Calculated properties

We ran r2SCAN+rVV10 on AlSnO2 in P-3 and found that its average volume per atom is 15.2 Å^3/atom.
We ran r2SCAN+rVV10 on AgInI2 in C2/m and found that its average volume per atom is 36.8 Å^3/atom.
When Mg9In2Al in P4/mmm is calculated with r2SCAN meta-GGA, the average volume per atom is 21.7 Å^3/atom.
We ran DFT (PBEsol) on Hf3CB2 in I4/mmm and found that its average volume per atom is 13.2 Å^3/atom.
When GeSi3 in P-6m2 (-1% biaxial strain in the (0001) plane) is calculated with DFT (PBEsol), the average volume per atom is 20.3 Å^3/atom.
When Mg2Hg4Se3S3 in P1 is calculated with r2SCAN meta-GGA, the average volume per atom is 26.5 Å^3/atom.
We ran r2SCAN+rVV10 on RuRh3In4 in Cmmm and found that its average volume per atom is 16.2 Å^3/atom.
When Zr2Sn in P63/mmc is calculated with DFT (PBEsol), the average volume per atom is 21.4 Å^3/atom.
When Ni5Pb in R32 is calculated with MACE-MPA-0 (machine-learned potential), the average volume per atom is 12.8 Å^3/atom.
We ran r2SCAN+rVV10 on C16H12F16I2N2 in P-1 and found that its average volume per atom is 11.5 Å^3/atom. As measured, it has a volume of 12.42 Å³/atom (200 K, diffraction).
When Hg4Zn2S3Se3 in P3m1 is calculated with PBEsol+U, the average volume per atom is 24.8 Å^3/atom.
We ran r2SCAN+rVV10 on Ga2SiTe in I-42d and found that its average volume per atom is 25.5 Å^3/atom.